- zinc silicate(001) surface [Pbca]: r2SCAN surface energy 0.7 J/m2
- La<sub>6</sub>IrS<sub>5</sub> [C2/m]: r2SCAN+rVV10 nearest neighbours (La–Ir) 2.90 Å, nearest neighbours (La–S) 2.95 Å
- CsCo2ScCl8 [C2/m]: r2SCAN+U+rVV10 calculated least direct gap 3.15 eV
- germanium, substitutional antimony atom adjacent to a substitutional carbon atom: HSE06 (remark: shallow levels aren't counted) only stable charge 1 e
- Rb<sub>2</sub>Pm<sub>2</sub>HfTe<sub>6</sub> [C2/m]: r2SCAN+rVV10 (remark: 4f levels left out) calculated least direct gap 1.73 eV, calculated band gap with spin-orbit coupling 0.85 eV, calculated least direct gap with spin-orbit coupling 1.36 eV
- EuZnIO6 [P312]: r2SCAN sizes of spin moments (with spin-orbit coupling, Eu) 5.98 μB, net spin moment (with spin-orbit coupling) 5.98 μB per formula unit
- C<sub>12</sub>H<sub>12</sub>N<sub>2</sub>Se<sub>2</sub> [P-1], pressure: 3 GPa: HISS+SOC calculated band gap 3.2 eV
- chalcopyrite silver gallium selenide, chlorine at the selenium position, 1-in-16 replacement: HSE06 calculated widest gap near the Fermi level 1.247 eV, calculated gap between filled and empty levels 0.000 eV; vs expt.: undoped AgGaSe2 (I-42d): band gap = 1.7 eV (optical absorption edge)
- Fe<sub>5</sub>Al<sub>4</sub>Ge [P4/mmm]: MACE-MPA-0 (machine-learned potential) (remark: without LO-TO splitting) highest zone-center phonon frequency 300 cm-1
- SrMgZn<sub>2</sub>O<sub>4</sub> [I-42m]: r2SCAN bulk over shear modulus 2.65, longitudinal sound speed 5.57 km/s, transverse sound speed 2.79 km/s, mean sound speed 3.13 km/s, Debye temperature 400 K, minimum lattice thermal conductivity 1.1 W/(m K)
- Ba<sub>4</sub>Ga<sub>3</sub>Sn [Pmm2]: r2SCAN field gradient Vzz (Sn) -8.80 ×10²¹ V/m², field gradient's asymmetry (Sn) 0.92
- CrSnRuO6 [P42nm]: r2SCAN+U site moments (Cr) 2.32 μB, site moments (Ru) -1.50 μB